Simulation summary

Calculations on BaPd₂S₄ (P2₁/m, monoclinic) with r²SCAN yield a ρ_calc of 5.05 g/cm^3, an energy above the lowest-energy combination of other phases of -24 meV atom⁻¹ and a cohesive energy (E_coh) of 4.16 eV/atom.
Calculations on K₂CuNbS₄ (Fddd, orthorhombic) with r2SCAN+rVV10 yield a CBM effective mass of 1.90 m0.
With PBEsol+DMFT, we obtain for TaNbB4 (Pmmm) a largest lasting magnetic moment of any d shell in the paramagnetic regime of 0.062 μB, a largest instantaneous d-shell magnetic moment of 1.678 μB and a mass enhancement factor of 1.035.
With BEEF-vdW, we obtain for Cs₃RbNi₂O₄ (Amm2, orthorhombic) a theoretical electronic band gap of 1.23 eV.
Calculations on ScAgF4 (P4/mmm) with GGA-PBEsol yield a ΔEf of -2.85 eV/atom.
With r²SCAN, we obtain for AlSbO₄ (I4₁md, tetragonal) (at 600 K) a median mean free path of heat carriers of 31 nm, a median speed of heat-carrying phonons of 4.0 km/s and a thermal-conductivity-weighted median phonon lifetime of 6.5 ps.
With r2SCAN+rVV10 with HSE06 band edges, we obtain for a vacant cadmium site in Cd₅TeS₄ (I4̄m2, tetragonal) (site 4e at 0 0 0.19) (remark: further charges may be stable) a (1-/2-) level relative to the valence band maximum of 1.21 eV and a (1-/2-) level's depth below the conduction band minimum of 0.17 eV.
Calculations on Au2AgSb (Pmmm) with r²SCAN yield a C11 of 125 GPa, a C12 of 76.7 GPa, a C13 of 60.5 GPa, a C22 of 129 GPa, a C23 of 116 GPa and a C33 of 138 GPa.
Calculations on La₂Mn₂N₅ (I4/mmm, tetragonal) with r²SCAN yield a ρ_calc of 6.66 g/cm^3.
Calculations on wurtzite ZnSe (+2% biaxial strain in the (11-20) plane) with PBEsol+D3 yield a volume of 22.2 Å3/atom. Experimentally, unstrained ZnSe (P63mc) has a volume of 22.39 Å³/atom (diffraction).
With revPBE, we obtain for C15 NbCr₂ an elastic stiffness constant C33 of 295 GPa, an elastic stiffness constant C44 of 69.5 GPa and an elastic stiffness constant C66 of 69.5 GPa.
Calculations on a Ge₅Si₄C(112̄0) slab (R3m, rhombohedral) (3.8 Å film) with HSE (remark: doubtful: it includes the strain energy of another functional's geometry) yield a surface formation energy of 0.74 J m-2.